First-principles data

According to r2SCAN, PaCeAsN₂ (space group I4mm, #107) has an arsenic electric field gradient (Vzz) of -2.84 ×10²¹ V/m², an asymmetry parameter η of the As EFG tensor of 0.00, an As quadrupolar coupling constant CQ (absolute value) of 21.4 MHz, a highest nuclear quadrupole resonance frequency of arsenic of 10.7 MHz, a nitrogen electric field gradient (Vzz) of -0.72 ×10²¹ V/m² and an asymmetry parameter η of the N EFG tensor of 0.28. According to r²SCAN+rVV10, HgBHS (space group R3m, #160) has a boron electric field gradient (Vzz) of -1.95 ×10²¹ V/m², an asymmetry parameter η of the B EFG tensor of 0.00, a B quadrupolar coupling constant CQ (absolute value) of 1.91 MHz, a highest nuclear quadrupole resonance frequency of boron of 0.955 MHz, a hydrogen electric field gradient (Vzz) of 1.85 ×10²¹ V/m² and an asymmetry parameter η of the H EFG tensor of 0.00. At the r2SCAN level, the potassium aluminum hydride KAlH₄ (space group Pnma, #62) shows a potassium electric field gradient (Vzz) of -0.64 ×10²¹ V/m², an asymmetry parameter η of the K EFG tensor of 0.81, a K quadrupolar coupling constant CQ (absolute value) of 0.939 MHz, a highest nuclear quadrupole resonance frequency of potassium of 0.519 MHz, an aluminum electric field gradient (Vzz) of -0.38 ×10²¹ V/m² and an asymmetry parameter η of the Al EFG tensor of 0.46. In experiments on it, the field gradient asymmetry is 0.74 (for K, at 295 K, by magic-angle-spinning NMR, on a powder) and the quadrupole coupling is 0.562 MHz (for K, for ³⁹K, at 295 K, by magic-angle-spinning NMR, on a powder). According to r2SCAN, the Sr-Mg-Au-In compound Sr₂MgAu₃In₄ (space group P-4m2, #115) has a strontium electric field gradient (Vzz) of 3.57 ×10²¹ V/m², an asymmetry parameter η of the Sr EFG tensor of 0.24, a Sr quadrupolar coupling constant CQ (absolute value) of 26.3 MHz, a highest nuclear quadrupole resonance frequency of strontium of 4.37 MHz, a magnesium electric field gradient (Vzz) of -0.83 ×10²¹ V/m² and an asymmetry parameter η of the Mg EFG tensor of 0.00.